Calculated properties

Compound  Space group  Case  Functional  Remark  V/N [Å³/atom]  experiment
Hf4NiSb  P4/mcc, #124  -  DFT-r2SCAN  -  20.1  -
TaPd2  Cmcm, #63  -  HISS+SOC  doubtful  15.6  TaPd2 (Immm): volume 15.36 Å³/atom (diffraction)
KTl2MoF6  Fm-3m, #225  -  r2SCAN+U  -  18.6  volume 18.09 Å³/atom (diffraction)
AgIn0.875Ga0.125Se2  I-42d  random alloy  r2SCAN+rVV10  -  27.2  -
Mg5ZnO6  P4/mmm, #123  -  rigid-ion Morse (force field)  -  9.4  -
Ta3ZrW2  P4/mmm, #123  -  HSE12  -  18.0  -
MgHf3Ti2Ni6  Immm, #71  -  DFT-r2SCAN  -  14.7  -
Mg3Ag4  R-3, #148  -  DFT-r2SCAN  -  17.9  -